In the lab, Li2O (Fm-3m) shows an optical gap of 6.6 eV (optical absorption). According to HSE06@PBE, cubic lithium oxide (space group No. 225) has a computed band gap Eg of 6.67 eV.
Experimentally, RuAl (Pm-3m) has a band gap of 0 eV (metallic, no gap). According to LDA, cubic ruthenium aluminide (space group No. 198) has a computed band gap Eg of 0.00 eV.
As measured, CaAl2S4 (Fddd) has a band gap of 4.83 eV (single crystal, 13 K, optical absorption). At the r2SCAN+rVV10 level, tetragonal calcium thioaluminate (space group No. 82) shows a computed band gap Eg of 4.48 eV.
According to r2SCAN, tetragonal SrC2 (space group I4/mmm) has a computed band gap Eg of 2.01 eV.
At the HSE06@PBE level, rhombohedral strontium nitride chloride (space group No. 166) shows a computed band gap Eg of 3.02 eV.
According to HSE06, tetragonal CsHg₄P₃ (space group No. 123) has a computed band gap Eg of 0.00 eV.
According to r2SCAN, NaNb3B8 (space group Fmmm) has a computed band gap Eg of 0.00 eV.
At the PBEsol level, tetragonal WCo₂Ag (space group No. 123) shows a computed band gap Eg of 0.00 eV.